DFT (PBEsol) predicts that MoAu4 (C2/m, no. 12) (+2% biaxial strain in (010), no Poisson relaxation) has an average distance from each atom to its closest neighbor of 2.846 Å, a distance from molybdenum to the closest atom in its first coordination shell of 2.888 Å and a maximum distance from Mo to its first-shell neighbors of 2.894 Å. DFT (r2SCAN) predicts that Li8CuTa7O24 (P1) (remark: the magnetic order is undecided) has a magnetic moment per atom of 0.05 Bohr magnetons per atom. DFT (r2SCAN) gives delafossite PdCoO2 a ρ(300 K) of 4.8 uOhm cm. Experimentally, it has a resistivity of 1070 μΩ cm (single crystal, along c, 300 K). DFT (r2SCAN) predicts that zinc molybdate (ZnMoO4) (P2_1/c, no. 14) has a dimensionless Fröhlich coupling strength for electrons of 4.58, a polaron binding energy E_pol (electron) of 248 meV, a Fröhlich polaron coupling constant for holes of 4.23, a h⁺ polaron binding energy of 229 meV, a hole effective mass including the polaron correction of 7.2 m_e and a mean longitudinal optical phonon energy of 51 meV. rSCAN gives ZrNi2Al5 (I4/mmm, no. 139) an average DOS within approximately ±0.2 eV of the Fermi level of 0.295 states/eV per atom. DFT (r2SCAN) gives Ba3Ga2SnO8 (P-3m1) a ΔE(VB1–VB2) of 0.00 eV. r2SCAN+rVV10 gives melt-quenched amorphous Si0.84Al0.1Mg0.06O1.89 (remark: a learned potential made the glass; this method failed its lab check; its conductivities tend to be low) an Allen-Feldman thermal conductivity at room temperature of 0.953 W/m·K and a D_th at room temperature of 0.556 mm²/s. r2SCAN+SOC predicts that PbHg2ZnTe4 (P3m1, no. 156) has a ΔE_f of -0.27 eV per atom. r2SCAN+U gives Li2CrVO4 (C2/m) (at 300 K) a phonon frequency below which 50% of the heat is carried of 139 cm-1 and a phonon frequency below which 90% of the heat is carried of 292 cm-1. r2SCAN+rVV10 predicts that Ba2IrSi (R3m, no. 160) has a spectral extent of optical hyperbolicity of 0.00 eV and an average interband ε₂ between 800 and 2500 nm of 22. r2SCAN on a learned potential's paths predicts that Si migration by the vacancy mechanism in C40 TaSi2 (P6422) (path: the easiest) has a migration barrier of 0.50 eV. hybrid DFT (HSE06) gives CuSnSb (F-43m, no. 216) (remark: doubtful) a maximum zone-centre phonon frequency ω_max of the modelled cell of 130.8 cm-1.